First-principles data

| Crystal | Space group | Functional | Result | experiment |
|---|---|---|---|---|
| Rb3CeF8 | I4/mmm, tetragonal | r2SCAN meta-GGA | energy above hull 66 meV/atom; cohesive energy 4.28 eV/atom; states at Fermi level 0.58 per eV per atom; unenhanced Sommerfeld coefficient 16.4 mJ/(mol K²); density 3.82 g/cm³ | - |
| ScRuRhSi2 | I-4m2, tetragonal | r2SCAN meta-GGA | energy above hull 0.0 meV/atom; cohesive energy 6.01 eV/atom; states at Fermi level 0.33 per eV per atom; unenhanced Sommerfeld coefficient 3.90 mJ/(mol K²); density 6.53 g/cm³ | - |
| Hf3Cu4Si4 | Immm, orthorhombic | r2SCAN meta-GGA | energy above hull 2 meV/atom; cohesive energy 5.38 eV/atom; states at Fermi level 0.40 per eV per atom; unenhanced Sommerfeld coefficient 10.3 mJ/(mol K²); density 9.38 g/cm³; formation energy with spin-orbit coupling -0.535 eV/atom | - |
| TaVMn2Fe2Ge2 | P-4m2, tetragonal | r2SCAN meta-GGA | energy above hull 141 meV/atom; cohesive energy 4.63 eV/atom; states at Fermi level 0.56 per eV per atom; unenhanced Sommerfeld coefficient 10.56 mJ/(mol K²); density 9.05 g/cm³; formation energy with spin-orbit coupling -0.110 eV/atom | - |
| Y3NiSe2 | Immm, orthorhombic | r2SCAN meta-GGA | energy above hull 78 meV/atom; cohesive energy 5.11 eV/atom; states at Fermi level 0.47 per eV per atom; unenhanced Sommerfeld coefficient 6.60 mJ/(mol K²); density 5.64 g/cm³ | - |
| Mg4In10Ga | I4/m, tetragonal | r2SCAN meta-GGA | energy above hull 83 meV/atom; cohesive energy 2.26 eV/atom; states at Fermi level 0.40 per eV per atom; unenhanced Sommerfeld coefficient 14.1 mJ/(mol K²); density 5.55 g/cm³ | - |
| SrNiSn4 | Cmcm, orthorhombic | r2SCAN meta-GGA | energy above hull 68 meV/atom; cohesive energy 3.55 eV/atom; states at Fermi level 0.49 per eV per atom; unenhanced Sommerfeld coefficient 6.96 mJ/(mol K²); density 6.99 g/cm³; formation energy with spin-orbit coupling -0.302 eV/atom | - |
| NbCo3Ga2 | P4/mmm | r2SCAN meta-GGA | energy above hull 114 meV/atom; cohesive energy 4.56 eV/atom; states at Fermi level 0.40 per eV per atom; unenhanced Sommerfeld coefficient 5.64 mJ/(mol K²); density 8.93 g/cm³ | - |
| ZrTi2N4 | Cmcm, orthorhombic | r2SCAN meta-GGA | energy above hull 12 meV/atom; cohesive energy 6.62 eV/atom; states at Fermi level 0.06 per eV per atom; unenhanced Sommerfeld coefficient 0.98 mJ/(mol K²); density 5.56 g/cm³ | - |
| Sc6Si2Se3S | C2/m, monoclinic | r2SCAN meta-GGA | energy above hull 19 meV/atom; cohesive energy 5.24 eV/atom; states at Fermi level 0.33 per eV per atom; unenhanced Sommerfeld coefficient 9.4 mJ/(mol K²); density 4.10 g/cm³ | - |
| Ba2RhCu | P6_3/mmc, hexagonal | r2SCAN+rVV10 | energy above hull 0.0 meV/atom; cohesive energy 3.77 eV/atom; states at Fermi level 0.31 per eV per atom; unenhanced Sommerfeld coefficient 2.96 mJ/(mol K²); density 5.30 g/cm³ | - |
| MgPt2Zn5 | Immm | r2SCAN meta-GGA | energy above hull 99 meV/atom; cohesive energy 2.95 eV/atom; states at Fermi level 0.29 per eV per atom; unenhanced Sommerfeld coefficient 5.52 mJ/(mol K²); density 9.51 g/cm³; formation energy with spin-orbit coupling -0.380 eV/atom | - |
| AgZn4Sn | F-43m | r2SCAN meta-GGA | energy above hull 142 meV/atom; cohesive energy 1.89 eV/atom; states at Fermi level 0.28 per eV per atom; unenhanced Sommerfeld coefficient 3.90 mJ/(mol K²); density 7.99 g/cm³; formation energy with spin-orbit coupling 0.115 eV/atom | - |
| TaVNiIr | Pmmm | r2SCAN meta-GGA | energy above hull 98 meV/atom; cohesive energy 6.53 eV/atom; states at Fermi level 0.57 per eV per atom; unenhanced Sommerfeld coefficient 5.36 mJ/(mol K²); density 14.43 g/cm³; formation energy with spin-orbit coupling -0.435 eV/atom | - |
| Mn2TaSi | Fm-3m, cubic | r2SCAN meta-GGA | energy above hull 171 meV/atom; cohesive energy 5.04 eV/atom; states at Fermi level 0.67 per eV per atom; unenhanced Sommerfeld coefficient 6.28 mJ/(mol K²); density 10.69 g/cm³; formation energy with spin-orbit coupling -0.268 eV/atom | - |
| Pb6Se5 | C2/m | r2SCAN+rVV10 | energy above hull 110 meV/atom; cohesive energy 3.42 eV/atom; states at Fermi level 0.08 per eV per atom; unenhanced Sommerfeld coefficient 2.1 mJ/(mol K²); density 8.28 g/cm³; formation energy with spin-orbit coupling -0.414 eV/atom | - |
| Mg2Pt5CuB2 | P4/mbm, tetragonal | r2SCAN meta-GGA | energy above hull 22 meV/atom; cohesive energy 5.38 eV/atom; states at Fermi level 0.17 per eV per atom; unenhanced Sommerfeld coefficient 3.9 mJ/(mol K²); density 13.84 g/cm³; formation energy with spin-orbit coupling -0.541 eV/atom | - |
| ZrTe2 | C2/m, monoclinic | r2SCAN+rVV10 | energy above hull 80 meV/atom; cohesive energy 4.64 eV/atom; states at Fermi level 0.08 per eV per atom; unenhanced Sommerfeld coefficient 0.57 mJ/(mol K²); density 6.17 g/cm³; formation energy with spin-orbit coupling -0.972 eV/atom | ZrTe2 (P-3m1): cohesive energy = 4.58 eV per atom (heats of formation), density = 6.38 g/cm³, formation enthalpy = -294.1 kJ/mol (powder, 298.15 K, fluorine combustion calorimetry) |
| LaNi2GaSn | P4/nmm, tetragonal | r2SCAN meta-GGA | energy above hull 25 meV/atom; cohesive energy 4.43 eV/atom; states at Fermi level 0.83 per eV per atom; unenhanced Sommerfeld coefficient 9.85 mJ/(mol K²); density 7.80 g/cm³; formation energy with spin-orbit coupling -0.562 eV/atom | - |
| Ba2InBiSb | P2_1/m, monoclinic | r2SCAN+rVV10 | energy above hull 55 meV/atom; cohesive energy 3.43 eV/atom; states at Fermi level 0.18 per eV per atom; unenhanced Sommerfeld coefficient 2.10 mJ/(mol K²); density 6.11 g/cm³; formation energy with spin-orbit coupling -0.940 eV/atom | - |
| Rb2Tl2Br5 | Ima2, orthorhombic | r2SCAN+rVV10 | energy above hull 88 meV/atom; cohesive energy 2.80 eV/atom; states at Fermi level 0.12 per eV per atom; unenhanced Sommerfeld coefficient 2.52 mJ/(mol K²); density 4.44 g/cm³; formation energy with spin-orbit coupling -1.241 eV/atom | - |
| Ti4AlGeC2 | P-6m2 | r2SCAN meta-GGA | energy above hull 17 meV/atom; cohesive energy 6.02 eV/atom; states at Fermi level 0.38 per eV per atom; unenhanced Sommerfeld coefficient 7.12 mJ/(mol K²); density 4.82 g/cm³ | - |
| Cu2CoSe4 | C2/m, monoclinic | r2SCAN meta-GGA | energy above hull 126 meV/atom; cohesive energy 3.37 eV/atom; states at Fermi level 0.44 per eV per atom; unenhanced Sommerfeld coefficient 7.21 mJ/(mol K²); density 7.00 g/cm³ | - |
| K3Ba2CeO6 | C2/m | r2SCAN meta-GGA | energy above hull 55 meV/atom; cohesive energy 4.69 eV/atom; states at Fermi level 0.89 per eV per atom; unenhanced Sommerfeld coefficient 25.2 mJ/(mol K²); density 4.45 g/cm³ | - |
| ordered Ga0.6Al0.4 | Fdd2, orthorhombic | r2SCAN meta-GGA | energy above hull 121 meV/atom; cohesive energy 3.02 eV/atom; states at Fermi level 0.36 per eV per atom; unenhanced Sommerfeld coefficient 0.85 mJ/(mol K²); density 5.01 g/cm³ | - |
| VFeB | Cmcm, orthorhombic | r2SCAN meta-GGA | energy above hull 50 meV/atom; cohesive energy 5.74 eV/atom; states at Fermi level 0.42 per eV per atom; unenhanced Sommerfeld coefficient 2.97 mJ/(mol K²); density 6.58 g/cm³ | - |
| ThIr2Si2 | P4/nmm, tetragonal | r2SCAN meta-GGA | energy above hull 0.0 meV/atom; cohesive energy 7.07 eV/atom; states at Fermi level 0.53 per eV per atom; unenhanced Sommerfeld coefficient 6.20 mJ/(mol K²); density 12.89 g/cm³; formation energy with spin-orbit coupling -1.162 eV/atom | - |
| VNi5 | C2/m, monoclinic | r2SCAN meta-GGA | energy above hull 21 meV/atom; cohesive energy 4.78 eV/atom; states at Fermi level 0.94 per eV per atom; unenhanced Sommerfeld coefficient 13.32 mJ/(mol K²); density 8.90 g/cm³ | - |
| Ba3Fe2PtO9 | P-3m1, trigonal | r2SCAN+U | energy above hull 21 meV/atom; states at Fermi level 0.27 per eV per atom; unenhanced Sommerfeld coefficient 9.6 mJ/(mol K²); density 7.26 g/cm³; formation energy with spin-orbit coupling -2.072 eV/atom | - |
| CoRh2Pt6 | Fmmm | r2SCAN meta-GGA | energy above hull 0.0 meV/atom; cohesive energy 5.60 eV/atom; states at Fermi level 0.96 per eV per atom; unenhanced Sommerfeld coefficient 20.43 mJ/(mol K²); density 18.13 g/cm³; formation energy with spin-orbit coupling -0.073 eV/atom | - |
| RuPt4 | I4/m | r2SCAN meta-GGA | energy above hull 21 meV/atom; cohesive energy 5.80 eV/atom; states at Fermi level 1.23 per eV per atom; unenhanced Sommerfeld coefficient 14.45 mJ/(mol K²); density 19.62 g/cm³; formation energy with spin-orbit coupling 0.008 eV/atom | - |
| Yb2CoRuO6 | P-1, triclinic | r2SCAN+U | energy above hull 77 meV/atom; states at Fermi level 0.92 per eV per atom; unenhanced Sommerfeld coefficient 21.7 mJ/(mol K²); density 8.68 g/cm³; formation energy with spin-orbit coupling -2.376 eV/atom | - |